Ni substituting for Fe (site 2 of 2) in Fe4Pt5Pd (P4/mmm) (12.5% Ni) was studied in r²SCAN, where its length of lattice vector a equals 2.737 Å, its unit-cell parameter c equals 18.80 Å, its average of the 12 shortest interatomic distances from the doping site equals 2.677 Å and its lattice volume change on a per-atom basis equals -0.590 %.
Within r2SCAN+rVV10, a 2D slab of SnPbSe₂ (two layers, turned 180°, Pb over Sn) is found to have a length of lattice vector a of 4.057 Å, a nearest-neighbor distance averaged over all atoms of 2.799 Å, a distance between the outermost atomic planes of 13.63 Å and an interlayer separation d (center to center) of 8.186 Å.
Within r²SCAN, Ga₅AlCu₂La₂ (Amm2, No. 38) is found to have a length of lattice vector a of 6.074 Å, a lattice parameter b of 6.070 Å, a unit-cell parameter c of 10.39 Å, a density of 6.766 g/cm^3, a nearest-neighbor distance averaged over all atoms of 2.588 Å and a shortest center-to-vertex distance in the Al coordination polyhedron of 2.421 Å.
Within revPBE+D3, In₂Li₂GeS₆ (Cc, No. 9) is found to have a length of lattice vector a of 12.035 Å, a lattice parameter b of 6.914 Å, a unit-cell parameter c of 12.064 Å and a crystallographic angle β of 110.90 °. Measurements on it find a = 12.165, b = 7.084, c = 12.131 Å (single crystal, 296 K, single-crystal diffraction, on the paper's own axes).
Within r2SCAN+D3(BJ), Al₂GaTe₃ (C2/m, No. 12) is found to have a length of lattice vector a of 17.88 Å, a lattice parameter b of 4.085 Å, a unit-cell parameter c of 10.67 Å, a density of 4.486 g/cm^3, a nearest-neighbor distance averaged over all atoms of 2.574 Å and a conventional-cell β of 105.6 °.
CrLi₂Br₄ (C2/m, No. 12) was studied in HSE06, where its length of lattice vector a equals 7.950 Å, its lattice parameter b equals 10.72 Å, its unit-cell parameter c equals 3.969 Å, its density equals 3.792 g/cm^3, its nearest-neighbor distance averaged over all atoms equals 2.593 Å and its conventional-cell β equals 93.68 °.
Within r2SCAN+rVV10, ZrIn₂Br₆ (P3̄1m, No. 162) (at 3 GPa) is found to have a length of lattice vector a of 7.447 Å, a unit-cell parameter c of 5.720 Å, a density of 4.838 g/cm^3, a nearest-neighbor distance averaged over all atoms of 2.723 Å and a Br-site bond distance averaged over the first neighbor shell of 2.627 Å.
Within PBEsol, a (11-20) film of SrAu2Ga2Sn (about 9 Å thick) is found to have a length of lattice vector a of 7.511 Å, a lattice parameter b of 7.797 Å, a nearest-neighbor distance averaged over all atoms of 2.737 Å and a distance between the outermost atomic planes of 7.025 Å.